DFT results

r²SCAN gives a neutral Sb-site vacancy (VSb) in FeZr$_6$Sb$_2$ (P-62m, hexagonal) (Sb-rich regime) a defect formation energy of 4.50 eV.
Experiment gives unstrained SnO2 (P42/mnm) a refractive index of 1.997 (at 589 nm). HSEsol predicts that α-PbO2-type SnO2 (Pbcn) (+2.4% uniaxial strain along [001]) has an onset of strong absorption (10 per μm) of 4.822 eV, a reflectance at 589 nm of 10.68 %, a refractive index at 589 nm of 1.971, an extinction coefficient at 589 nm of 0.000, a refractive index at 193 nm of 2.186 and an extinction coefficient at 193 nm of 0.381.
PET-OMat-S (machine-learned potential) predicts that B6As5Sb (Pm) (-1% biaxial strain in the (100) plane) has a volume of 14.5 Å³/atom.
r²SCAN predicts that Si substituting for Al in NiZnAl4 (Fddd) (1 in 16) has a lattice constant a of 8.178 Å, a lattice constant b of 8.176 Å, a lattice constant c of 11.38 Å, a mean distance from the doped site to its 10 nearest neighbours of 2.710 Å and a change in volume per atom of -0.950 %.
r²SCAN with HSE06 band edges gives an O interstitial (O$_{i}$) in rosiaite-type CaSb$_2$O$_6$ a zero phonon line (electron capture at charge +1) of 3.13 eV, a relaxation energy (electron capture at charge +1) of 1.42 eV, a mean phonon energy (electron capture at charge +1) of 88 meV, a lower bound on the Huang Rhys factor (electron capture at charge +1) of 16.0 and an emission peak if radiative (electron capture at charge +1) of 1.71 eV.
r²SCAN+rVV10 with HSE06 band edges predicts that a S interstitial (S$_{i}$) in CuKS (Pnma, orthorhombic) (defect formation energy minimized over growth conditions) (remark: further charges may be stable) has a formation energy with Fermi level at valence band top (charge 0) of 1.63 eV, a formation energy with Fermi level at valence band top (charge -1) of 3.08 eV and a formation energy with Fermi level at valence band top (charge -2) of 5.59 eV.
r²SCAN predicts that Bi$_2$Rh$_2$La (P4/nmm, tetragonal) has a calculated band gap with spin-orbit coupling of 0.00 eV.
HSE06 gives HgGa4As4Se (R3m) (+1.2% uniaxial strain along [1-100]) a volume of 24.1 Å³/atom.
phonons at Γ and the response to a field (r²SCAN) gives YVO$_8$Se$_2$ (P2$_1$/c, monoclinic) a static permittivity, as AMSET was given it of 7.5 and a polar phonon's effective energy of 50 meV.
r²SCAN gives PtNiCoHf (Pmmm, orthorhombic) a sizes of spin moments (with spin-orbit coupling, Hf) of 0.15 μB, a sizes of spin moments (with spin-orbit coupling, Co) of 1.07 μB, a sizes of spin moments (with spin-orbit coupling, Ni) of 0.22 μB and a net spin moment (with spin-orbit coupling) of 0.88 μB per formula unit.
r²SCAN+rVV10 with HSE06 band edges gives F-43m GaP(110) on I-42d CaGeN2(110), fit 2 a valence offset (film less substrate) of 0.869 eV and a conduction offset (film less substrate) of -0.928 eV.
r²SCAN gives SnPd$_2$Sb (Pbcm, orthorhombic) a states at the Fermi level of 0.40 per eV per atom.
r²SCAN predicts that Co$_2$BaP$_2$ (P3$_2$21, trigonal) has a net moment of 0.00 μB/atom.
r²SCAN gives CoPdSe4 (P21/c) a states at the Fermi level per eV per atom of its element (Co 3d) of 0.45, a states at the Fermi level per eV per atom of its element (Pd 4d) of 0.68 and a states at the Fermi level per eV per atom of its element (Se 4p) of 0.36.
r²SCAN+rVV10 predicts that Tl2SeOF4 (Cmcm) has a field gradient Vzz (F) of 12.2 ×10²¹ V/m² and a field gradient's asymmetry (F) of 0.21.
r²SCAN predicts that Pd3In (Pm-3m) (+1% uniaxial strain along [001]) has a density of 11.26 g/cm³, a mean distance to the nearest neighbour of 2.815 Å, a shortest distance from In to its first shell of neighbours of 2.815 Å, a longest distance from In to its first shell of neighbours of 2.836 Å and a mean transverse strain of -0.442 %.
HSE12s+SOC predicts that Zr$_2$Se (P4/nmm, tetragonal) has a density of states within about 0.2 eV of the Fermi level of 0.396 states/eV per atom.
r²SCAN with spin–orbit coupling gives Fe$_2$Mn$_3$Ge$_3$ (P6$_3$/mcm, hexagonal) a spin magnetisation of 1.55 T.
r²SCAN gives ordered Ta$_{0.5}$Nb$_{0.5}$Bi (Pmm2, orthorhombic) (-2% biaxial strain parallel to (010)) (remark: without LO-TO splitting) a top optical phonon of 212 cm-1.
HSE06 gives a Se-site vacancy (VSe) in ordered SrSe$_{0.75}$S$_{0.25}$ (R-3m, rhombohedral) (Wyck. 6c, x/a = 0, y/b = 0, z/c = 0.25) (remark: further charges may be stable) a transition level above valence band (+2/+1) of 1.50 eV, a transition level below conduction band (+2/+1) of 1.59 eV, a transition level above valence band (+1/0) of 2.58 eV and a transition level below conduction band (+1/0) of 0.52 eV.
r²SCAN+rVV10 with HSE06 band edges gives a Li substitutional on Cd (LiCd) in BeCd$_3$Te$_4$ (I-42m, tetragonal) (lattice site 2a (0 0 0), growth environment most favourable for its incorporation) a formation energy with Fermi level at valence band top (charge 0) of 0.86 eV and a formation energy with Fermi level at valence band top (charge -1) of 0.92 eV.
PBEsol predicts that Ag4Hf2Se5S (Pm) has a mean electron mass of 0.45 m_e.
PET-OMAD-S (machine-learned potential) gives AlCuMg$_2$Se$_4$ (I-42m, tetragonal) (+3% biaxial strain parallel to (100)) an energy relative to the unstrained cell of 7.082 meV/atom and a mean in-plane stress, positive in tension of 1.558 GPa.
r²SCAN+rVV10 with HSE06 band edges gives a Cd-site vacancy (VCd) in ordered Mg$_{0.75}$Cd$_{0.25}$Te (P-43m, cubic) (defect formation energy minimized over growth conditions) a formation energy with Fermi level in mid gap of 1.51 eV.
r²SCAN predicts that Pb2VO2F5 (P-1) has an isochoric specific heat at 298 K of 0.357 J/(g K).
r²SCAN predicts that Rh$_9$Mo$_2$V (P4/mmm, tetragonal) has a states at the Fermi level per eV per atom of its element (V 3d) of 0.86, a states at the Fermi level per eV per atom of its element (Mo 4d) of 0.87 and a states at the Fermi level per eV per atom of its element (Rh 4d) of 0.58.
Experimentally, Ni2Si (P63/mmc) has a volume of 10.51 Å³/atom (diffraction). r²SCAN predicts that Ni$_2$Si (P-62m, hexagonal) has a volume of 10.7 Å³/atom.
PBEsol with spin–orbit coupling predicts that RuThSi$_3$ (I4mm, tetragonal) has a plasma energy (a) of 3.4 eV and a plasma energy (c) of 3.8 eV.
HSE06 with spin-orbit coupling where it matters, averaged at 300 K, over all directions predicts that AlZnAgTe$_3$ (C222$_1$, orthorhombic) (carriers: holes) has a mean hole mass in HSE06 of 0.52 mₑ.
optB86b-vdW gives Co$_3$Cr$_2$VTa$_6$ (Immm, orthorhombic) (remark: doubtful: it includes the strain energy of another functional's geometry) an energy of formation of -0.10 eV/atom.
r²SCAN predicts that Ni$_4$Hf$_3$Ge$_2$Si$_2$ (Immm, orthorhombic) has an elastic constant (C11) of 324 GPa, an elastic constant (C12) of 125 GPa, an elastic constant (C13) of 101 GPa, an elastic constant (C22) of 310 GPa, an elastic constant (C23) of 94.2 GPa and an elastic constant (C33) of 352 GPa.
r²SCAN with HSE06 band edges predicts that a La substitutional on Ca (LaCa) in titanite-type TaAlCaO$_5$ (remark: further charges may be stable) has a transition level above valence band (+1/0) of 4.80 eV and a transition level below conduction band (+1/0) of 0.74 eV.